First-principles data

Compound	Space group	Functional	Result	measured
inverse spinel Fe₂TiO₄	#74	optB88-vdW	spin magnetic moment μS on the iron atom 3.17 μ_B	Fe2TiO4 (phase not stated): ordered moment = 4.2 μB (for Fe, 4.2 K)
chromite (FeCr₂O₄)	-	vdW-DF-cx	spin magnetic moment μS on the iron atom 3.06 μ_B; spin magnetic moment μS on the chromium atom 2.32 μ_B	-
pyrite FeS₂	-	r2SCAN+rVV10	spin magnetic moment μS on the iron atom 0.00 μ_B	-
Fe₂Mo₃O₈	#186	revTPSS	spin magnetic moment μS on the iron atom 3.39 μ_B; spin magnetic moment μS on the molybdenum atom 0.05 μ_B	ordered moment = 4.61 μB (hexagonal polar, for Fe, 1.7 K, neutron powder diffraction)
FeSb2O4	P42/mbc	r2SCAN+U	spin magnetic moment μS on the iron atom 3.47 μ_B	ordered moment = 3.8 μB (for Fe, roughly, at 4.2 K, by neutron diffraction, on a powder)